Computed values

compound  space group  functional  result  measured
F5 Li5 O1 V1  P4/mmm  harmonic phonons (r2SCAN+U, with PBEsol+U's Born charges)  ratio of the lowest phonon gap's upper edge to its lower (1 if there is no gap) by r2SCAN+U 1; zero-point energy by r2SCAN+U 58.4 meV per atom; vibrational entropy at 298 K by r2SCAN+U 230 J/(mol K); harmonic heat capacity at 298 K by r2SCAN+U 245 J/(mol K)  -
Li5Cu3Co2O10  C2/m  harmonic phonons (r2SCAN+U, with PBEsol+U's Born charges)  ratio of the lowest phonon gap's upper edge to its lower (1 if there is no gap) by r2SCAN+U 1; zero-point energy by r2SCAN+U 72.3 meV per atom; vibrational entropy at 298 K by r2SCAN+U 292 J/(mol K); harmonic heat capacity at 298 K by r2SCAN+U 370 J/(mol K)  -
alpha-Fe$_{2}$O$_{3}$  -  harmonic phonons (r2SCAN+U, with PBEsol+U's Born charges)  ratio of the lowest phonon gap's upper edge to its lower (1 if there is no gap) by r2SCAN+U 1; zero-point energy by r2SCAN+U 67.5 meV per atom; vibrational entropy at 298 K by r2SCAN+U 85.0 J/(mol K); harmonic heat capacity at 298 K by r2SCAN+U 95.5 J/(mol K)  standard entropy 87.4 J/(mol K) (298.15 K, evaluated compilation), heat capacity 103.9 J/(mol K) (298.15 K)
Li10 Mn3 Ni2 O15  C2/m  harmonic phonons (r2SCAN+U, with PBEsol+U's Born charges)  ratio of the lowest phonon gap's upper edge to its lower (1 if there is no gap) by r2SCAN+U 1; zero-point energy by r2SCAN+U 78.5 meV per atom; vibrational entropy at 298 K by r2SCAN+U 393 J/(mol K); harmonic heat capacity at 298 K by r2SCAN+U 531 J/(mol K)  -
Co1 F4 Ni1  Cmmm  harmonic phonons (r2SCAN+U, with PBEsol+U's Born charges)  ratio of the lowest phonon gap's upper edge to its lower (1 if there is no gap) by r2SCAN+U 1; zero-point energy by r2SCAN+U 52.1 meV per atom; vibrational entropy at 298 K by r2SCAN+U 135.6 J/(mol K); harmonic heat capacity at 298 K by r2SCAN+U 126.6 J/(mol K)  -
Be1 F6 Ni1  R$\bar{3}$  r2SCAN+U, harmonic  ratio of the lowest phonon gap's upper edge to its lower (1 if there is no gap) by r2SCAN+U 1; zero-point energy by r2SCAN+U 67.1 meV per atom; vibrational entropy at 298 K by r2SCAN+U 138.4 J/(mol K)  -
F2 Fe1  Pbca  harmonic phonons (r2SCAN+U, with PBEsol+U's Born charges)  ratio of the lowest phonon gap's upper edge to its lower (1 if there is no gap) by r2SCAN+U 1; zero-point energy by r2SCAN+U 48.0 meV per atom; vibrational entropy at 298 K by r2SCAN+U 71.4 J/(mol K); harmonic heat capacity at 298 K by r2SCAN+U 64.8 J/(mol K)  F2 Fe1 (P42/mnm): standard entropy 87 J/(mol K) (298.15 K, evaluated compilation), heat capacity 68.1 J/(mol K) (298 K)
quadruple perovskite CaCu3Mn4O12  Im-3  r2SCAN+U, harmonic  ratio of the lowest phonon gap's upper edge to its lower (1 if there is no gap) by r2SCAN+U 1.02; zero-point energy by r2SCAN+U 71.4 meV per atom; vibrational entropy at 298 K by r2SCAN+U 322 J/(mol K)  -
Co1 Li2 O4 Si1  I$\bar{4}$2m  harmonic phonons (r2SCAN+U, with PBE+U's Born charges)  ratio of the lowest phonon gap's upper edge to its lower (1 if there is no gap) by r2SCAN+U 1.27; zero-point energy by r2SCAN+U 85.3 meV per atom; vibrational entropy at 298 K by r2SCAN+U 112.8 J/(mol K); harmonic heat capacity at 298 K by r2SCAN+U 134.4 J/(mol K)  -